Computed values

PBEsol+DMFT predicts that WMo$_2$Ga (P4$_2$/mmc) has an electronic specific heat coefficient of 4.504 mJ/(mol K²).

PBEsol+DMFT predicts that orthorhombic Ti$_3$Sn has an electronic specific heat coefficient of 10.540 mJ/(mol K²).

PBEsol+DMFT predicts that SnCoGe (F$\bar{4}$3m) has an electronic specific heat coefficient of 4.200 mJ/(mol K²).

PBEsol+DMFT predicts that Cu$_5$Ni$_7$ (P3m1) has an electronic specific heat coefficient of 135.8 mJ/(mol K²).

PBEsol+DMFT predicts that a (100)-oriented surface of W$_2$NiP$_3$ (C2/m) (12.1 Å film) (remark: doubtful: the k-mesh, or the interpolation on it, may be too coarse) has an electronic specific heat coefficient of 10.578 mJ/(mol K²).

PBEsol+DMFT gives La$_2$PdAuO$_6$ (R$\bar{3}$) an electronic specific heat coefficient of 6.61 mJ/(mol K²).

PBEsol+DMFT gives NaRuO$_3$ (C2/m) an electronic specific heat coefficient of 5.100 mJ/(mol K²).

PBEsol+DMFT gives Ta5WCo4 (P4/mmm) an electronic specific heat coefficient of 39.38 mJ/(mol K²).

PBEsol+DMFT gives HfTiC (Fmmm) an electronic specific heat coefficient of 3.699 mJ/(mol K²).

PBEsol+DMFT gives CrTiWN$_3$ (P3m1) an electronic specific heat coefficient of 11.244 mJ/(mol K²).

PBEsol+DMFT predicts that Ca$_2$Ni$_6$SnC (R$\bar{3}$m) (+2.4% biaxial strain in the (0001) plane, other dimensions held) has an electronic specific heat coefficient of 21.25 mJ/(mol K²).

PBEsol+DMFT gives YNi2Ga (R-3m) an electronic specific heat coefficient of 6.640 mJ/(mol K²).

PBEsol+DMFT gives Co$_2$FeSn$_3$ (Cmmm) (remark: not the ground state) an electronic specific heat coefficient of 46.482 mJ/(mol K²).

PBEsol+DMFT gives VSnS$_2$Se$_2$ (Pm) (at 6 GPa) an electronic specific heat coefficient of 21.078 mJ/(mol K²).

PBEsol+DMFT gives Ti2SiGe (Amm2) an electronic specific heat coefficient of 3.652 mJ/(mol K²).

PBEsol+DMFT predicts that PtPd2In (P4/mmm) has an electronic specific heat coefficient of 5.564 mJ/(mol K²).

PBEsol+DMFT predicts that NbCo3 (I4/mmm) (at 6 GPa) has an electronic specific heat coefficient of 25.016 mJ/(mol K²).

PBEsol+DMFT predicts that kotulskite (PdTe) (P63/mmc) has an electronic specific heat coefficient of 2.526 mJ/(mol K²). In experiments on PdTe (P63/mmc), the Sommerfeld coefficient is 6.3 mJ/(mol K²) (below 10 K, from the heat capacity, on a polycrystal).

PBEsol+DMFT predicts that Pd$_2$PtNi$_9$ (P4/mmm) has an electronic specific heat coefficient of 194.3 mJ/(mol K²).

PBEsol+DMFT gives Pt8NiPd (P4/m) (+1.6% biaxial strain in the (001) plane, other dimensions held) an electronic specific heat coefficient of 49.00 mJ/(mol K²).

PBEsol+DMFT gives Hf$_2$NbAlC$_4$ (Pmmm) an electronic specific heat coefficient of 2.624 mJ/(mol K²).

PBEsol+DMFT gives the (11-20) surface of NbInS2 (P-6m2) (6.6 Å film) an electronic specific heat coefficient of 4.520 mJ/(mol K²).

PBEsol+DMFT predicts that the (100) surface of CaFe2SiP (I4mm) (7.7 Å film) has an electronic specific heat coefficient of 46.500 mJ/(mol K²).

PBEsol+DMFT gives hexagonal trinickel nitride (Ni3N) (-0.5% uniaxial strain along [1-100]) an electronic specific heat coefficient of 8.004 mJ/(mol K²).

PBEsol+DMFT predicts that La$_3$LuCo$_4$Sn$_2$ (Amm2) (at 1.5 GPa) has an electronic specific heat coefficient of 32.65 mJ/(mol K²).

PBEsol+DMFT predicts that IrCo$_{11}$ (P$\bar{6}$2m) has an electronic specific heat coefficient of 152.5 mJ/(mol K²).

PBEsol+DMFT predicts that Ti$_2$Zn$_2$Sn (Cmmm) (on the lattice of Sc2Zn2Sn) has an electronic specific heat coefficient of 16.335 mJ/(mol K²).

PBEsol+DMFT predicts that Cr3Si-type Nb$_3$Si (+2.4% biaxial strain in the (111) plane) has an electronic specific heat coefficient of 13.960 mJ/(mol K²). Experimentally, unstrained Nb3Si (A15, Pm-3n) has a Sommerfeld coefficient of 24 mJ/(mol K²).

PBEsol+DMFT predicts that CsCl-type ruthenium monoaluminide (RuAl) (-4.5% uniaxial strain along [111]) has an electronic specific heat coefficient of 4.334 mJ/(mol K²).

PBEsol+DMFT gives TiWAl (I4mm) an electronic specific heat coefficient of 8.811 mJ/(mol K²).

PBEsol+DMFT predicts that RuNi$_3$Cu$_4$ (Cmm2) (+2.25% shear strain between [010] and [100]) has an electronic specific heat coefficient of 43.592 mJ/(mol K²).

PBEsol+DMFT predicts that Mn$_3$Rh (Pm$\bar{3}$m) (+2.25% biaxial strain in the (001) plane, other dimensions held) has an electronic specific heat coefficient of 50.64 mJ/(mol K²).